## NbW<sub>2</sub>MoS<sub>8</sub> (space group P3m1, trigonal)
DFT (LDA) results
density of states N(E) averaged over approximately E<sub>F</sub> ± 0.4 eV: 0.201 states/eV per atom

## PuB<sub>2</sub>C (space group R-3m, rhombohedral)
DFT (r2SCAN) results
density of states N(E) averaged over approximately E<sub>F</sub> ± 0.4 eV: 0.609 states/eV per atom
spin polarization near E<sub>F</sub>: 65.33 %
largest on-site spin moment: 4.345 μB

## BaSrCoWO6 (space group F-43m), neutral Sr-on-Ba antisite, 40-atom cell
DFT (PBEsol) results
remark: not the ground state
density of states N(E) averaged over approximately E<sub>F</sub> ± 0.4 eV: 0.336 states/eV per atom
spin polarization near E<sub>F</sub>: -89.33 %
total spin magnetic moment of the cell: 12 μB
largest on-site spin moment: 2.573 μB

## Pt5S2Se3Te5 (space group P3m1), P substituting for Te (site 4 of 5), 1 in 15
rVV10 results
density of states N(E) averaged over approximately E<sub>F</sub> ± 0.4 eV: 0.339 states/eV per atom

## Au<sub>3</sub>Sb<sub>2</sub> (space group R-3m, rhombohedral)
r2SCAN+SOC results
density of states N(E) averaged over approximately E<sub>F</sub> ± 0.4 eV: 0.433 states/eV per atom

## PtAg<sub>5</sub> (space group P4/mmm, tetragonal), neutral Ag vacancy (V<sub>Ag</sub>) (site 3 of 3), supercell of 24 atoms
hybrid DFT (HSE06) results
density of states N(E) averaged over approximately E<sub>F</sub> ± 0.4 eV: 0.273 states/eV per atom

## Pd2CoCuIn8 (space group I4/mmm)
HSE12s results
density of states N(E) averaged over approximately E<sub>F</sub> ± 0.4 eV: 0.350 states/eV per atom
highest phonon frequency at q = 0 for the cell used in the calculation: 201.4 cm^-1

## RuCu<sub>3</sub>Al<sub>8</sub> (space group Pm-3m, cubic), neutral Al antisite on the Cu site (Al<sub>Cu</sub>), supercell of 24 atoms
DFT (r2SCAN) results
density of states N(E) averaged over approximately E<sub>F</sub> ± 0.4 eV: 0.372 states/eV per atom

## Sc4TeS (space group Imma)
DFT (LDA) results
density of states N(E) averaged over approximately E<sub>F</sub> ± 0.4 eV: 0.945 states/eV per atom

## Pt<sub>7</sub>Co (space group I4/mmm, tetragonal)
DFT (r2SCAN) results
remark: not the ground state
density of states N(E) averaged over approximately E<sub>F</sub> ± 0.4 eV: 1.052 states/eV per atom
largest on-site spin moment: 2.344 μB

## Ga<sub>5</sub>AlN<sub>2</sub>As<sub>4</sub> (space group Cm, monoclinic), +3% [001] uniaxial strain
DFT (LDA) results
density of states N(E) averaged over approximately E<sub>F</sub> ± 0.4 eV: 0.042 states/eV per atom

## InGa4P2Sb3 (space group R3m), neutral P interstitial, 30-atom cell
HISS results
density of states N(E) averaged over approximately E<sub>F</sub> ± 0.4 eV: 0.095 states/eV per atom

## BaCuAlSi<sub>2</sub> (space group I-4m2, tetragonal), As atom occupying a Si lattice site (As<sub>Si</sub>), substitution level 1/10
r2SCAN+SOC results
density of states N(E) averaged over approximately E<sub>F</sub> ± 0.4 eV: 0.298 states/eV per atom

## Hf<sub>2</sub>Ta<sub>3</sub>Mo<sub>3</sub>C<sub>8</sub> (space group P1, triclinic), neutral Ta vacancy (V<sub>Ta</sub>) (site 3 of 3), supercell of 32 atoms
r2SCAN+D3(BJ)-ATM results
remark: doubtful: the cells may differ in a second way, such as a distortion that only some of them made, so their differences needn't come from the stated change
density of states N(E) averaged over approximately E<sub>F</sub> ± 0.4 eV: 0.248 states/eV per atom

## HfZr<sub>3</sub>Sb<sub>2</sub>P<sub>2</sub> (space group Cm, monoclinic)
r2SCAN+SOC results
density of states N(E) averaged over approximately E<sub>F</sub> ± 0.4 eV: 0.289 states/eV per atom

## RhCo8 (space group I4/mmm), neutral Co vacancy (next to 11 Co and 1 Rh), 27-atom cell
hybrid DFT (HSE06) results
remark: doubtful: the cells may be in different spin or electronic states, so their differences needn't come from the stated change
density of states N(E) averaged over approximately E<sub>F</sub> ± 0.4 eV: 0.346 states/eV per atom
spin polarization near E<sub>F</sub>: -31.16 %
total spin magnetic moment of the cell: 47.28 μB
largest on-site spin moment: 2.157 μB

## Sc<sub>3</sub>Hf (space group Immm, orthorhombic)
DFT (PBEsol) results
density of states N(E) averaged over approximately E<sub>F</sub> ± 0.4 eV: 1.484 states/eV per atom
highest phonon frequency at q = 0 for the cell used in the calculation: 209.0 cm^-1

## TiW<sub>3</sub> (space group R-3m, rhombohedral)
vdW-DF3-opt2 results
density of states N(E) averaged over approximately E<sub>F</sub> ± 0.4 eV: 0.830 states/eV per atom

## cubic chromium mononitride
DFT (r2SCAN) results
remark: not the ground state
density of states N(E) averaged over approximately E<sub>F</sub> ± 0.4 eV: 0.485 states/eV per atom
spin polarization near E<sub>F</sub>: 84.81 %
largest on-site spin moment: 2.620 μB
measured: ordered moment 2.4 μB (for Cr, in the orthorhombic phase below the Néel point, by neutron diffraction)

## Eu<sub>2</sub>Ir<sub>3</sub>Pt (space group R-3m, rhombohedral)
LDA (VWN) results
density of states N(E) averaged over approximately E<sub>F</sub> ± 0.4 eV: 2.447 states/eV per atom
spin polarization near E<sub>F</sub>: 76.31 %
largest on-site spin moment: 6.554 μB

## LaZnAl (space group Imm2, orthorhombic)
LAK results
density of states N(E) averaged over approximately E<sub>F</sub> ± 0.4 eV: 0.486 states/eV per atom

## L12 MnPt<sub>3</sub>, Co atom occupying a Mn lattice site (Co<sub>Mn</sub>), substitution level 1/8
HSE12s results
remark: doubtful: the run may have ended in a false, metastable or unconverged electronic or spin state
density of states N(E) averaged over approximately E<sub>F</sub> ± 0.4 eV: 0.466 states/eV per atom
spin polarization near E<sub>F</sub>: 0.70 %
total spin magnetic moment of the cell: 41.21 μB

## ordered Hf<sub>0.2</sub>Ti<sub>0.8</sub>C (space group I4/m, tetragonal)
optB88-vdW results
density of states N(E) averaged over approximately E<sub>F</sub> ± 0.4 eV: 0.161 states/eV per atom

## Zr<sub>6</sub>CuSb<sub>2</sub> (space group P-62m, hexagonal)
HSE03 results
density of states N(E) averaged over approximately E<sub>F</sub> ± 0.4 eV: 0.651 states/eV per atom

## ScIr2In (space group P4/mmm), neutral Ir vacancy, 32-atom cell
r2SCAN+SOC results
density of states N(E) averaged over approximately E<sub>F</sub> ± 0.4 eV: 0.288 states/eV per atom

## Sr<sub>2</sub>Au<sub>4</sub>GaAl<sub>3</sub> (space group P-4m2, tetragonal), neutral Sr vacancy (V<sub>Sr</sub>), supercell of 30 atoms
DFT (PBEsol) results
density of states N(E) averaged over approximately E<sub>F</sub> ± 0.4 eV: 0.477 states/eV per atom

## Sc<sub>5</sub>S<sub>6</sub> (space group C2/m, monoclinic), Mo atom occupying a Sc lattice site (Mo<sub>Sc</sub>) (site 3 of 3), substitution level 1/15
GAM results
density of states N(E) averaged over approximately E<sub>F</sub> ± 0.4 eV: 0.458 states/eV per atom

## Co<sub>2</sub>B (dicobalt boride) (space group I4/mcm, tetragonal), Mo atom occupying a Co lattice site (Mo<sub>Co</sub>), substitution level 1/16
DFT (PBEsol) results
density of states N(E) averaged over approximately E<sub>F</sub> ± 0.4 eV: 1.003 states/eV per atom
spin polarization near E<sub>F</sub>: -38.81 %
total spin magnetic moment of the cell: 11.53 μB
largest on-site spin moment: 1.338 μB

## Ti<sub>2</sub>AlC (space group R3m, rhombohedral)
r2SCAN+D3(BJ) results
density of states N(E) averaged over approximately E<sub>F</sub> ± 0.4 eV: 0.389 states/eV per atom

## Ba5Ge2Bi (space group I4/mcm), neutral Ba interstitial, 32-atom cell
DFT (r2SCAN) results
density of states N(E) averaged over approximately E<sub>F</sub> ± 0.4 eV: 0.643 states/eV per atom

## YCu<sub>2</sub>Al<sub>3</sub> (space group P6/mmm, hexagonal), Zn atom occupying an Al lattice site (Zn<sub>Al</sub>), substitution level 1/18
HSE12s results
density of states N(E) averaged over approximately E<sub>F</sub> ± 0.4 eV: 0.220 states/eV per atom

## Co5Cu7 (space group Cmmm)
DFT (r2SCAN) results
density of states N(E) averaged over approximately E<sub>F</sub> ± 0.4 eV: 0.607 states/eV per atom
spin polarization near E<sub>F</sub>: -53.21 %
largest on-site spin moment: 1.945 μB